Computed values

At the r2SCAN level, W substituting for Zr in ZrNi2Al5 [I4/mmm] (1 in 5) shows a mean density of states in a window of roughly ±0.4 eV centred on E_F of 0.276 states/eV per atom.

At the OFR2 level, orthorhombic Re2TiV9 [Cmmm] shows a mean density of states in a window of roughly ±0.4 eV centred on E_F of 1.259 states/eV per atom.

According to PBEsol, a palladium atom occupying a ruthenium lattice site (Pd_{Ru}) in tetragonal CoIrRu [I4mm] (1 of 9 replaced) has a mean density of states in a window of roughly ±0.4 eV centred on E_F of 1.235 states/eV per atom, a spin polarization near the Fermi level of -3.24 %, a total magnetic moment per cell of 9.609 μB and a max. atomic spin moment m_s of 1.074 μB.

According to PBEsol, L12 Pt3Cr has a mean density of states in a window of roughly ±0.4 eV centred on E_F of 1.088 states/eV per atom, a spin polarization near the Fermi level of 58.44 %, a max. atomic spin moment m_s of 2.648 μB, a magnetocrystalline anisotropy energy (positive for an easy axis) of 0.000 meV per atom, a K_MCA (> 0 for an easy axis) of 0.000 MJ/m³ and a μ_orb of the most magnetic element of 0.140 μB. When it is measured, the ordered moment is 2.88 μB (for Cr, polarized neutron diffraction).

At the OFR2 level, hexagonal AlZr12Si5C6 [P-62m] shows a mean density of states in a window of roughly ±0.4 eV centred on E_F of 0.357 states/eV per atom.

According to HSEsol, tetragonal AlCuPt2 [I4/mmm] has a mean density of states in a window of roughly ±0.4 eV centred on E_F of 0.195 states/eV per atom.

At the PBEsol level, orthorhombic MoS3 [Imma] shows a mean density of states in a window of roughly ±0.4 eV centred on E_F of 0.611 states/eV per atom.

At the HSE06 level, Bi substituting for Sn (site 3 of 3) in AuCu7Sn8 [P2/m] (1 in 16) shows a mean density of states in a window of roughly ±0.4 eV centred on E_F of 0.292 states/eV per atom.

According to r2SCAN, a mercury atom occupying a zinc lattice site (Hg_{Zn}) in tetragonal ZnIr4La2Ge3 [P-4m2] (1 of 4 replaced) has a mean density of states in a window of roughly ±0.4 eV centred on E_F of 0.504 states/eV per atom.

According to HSE06, Bi substituting for Sb (site 1 of 2) in Sr8Sb5Te [I-4] (1 in 10) has a mean density of states in a window of roughly ±0.4 eV centred on E_F of 0.470 states/eV per atom.

According to LDA, a neutral missing gallium atom (v_{Ga}) in orthorhombic Ga2MgCa5 [Fmmm] (32-atom simulation cell) has a mean density of states in a window of roughly ±0.4 eV centred on E_F of 0.941 states/eV per atom.

At the SOGGA level, tetragonal Al6CrHf [P4/mmm] (spiral magnetic structure, 120° turn angle) shows a mean density of states in a window of roughly ±0.4 eV centred on E_F of 0.432 states/eV per atom and a max. atomic spin moment m_s of 1.429 μB.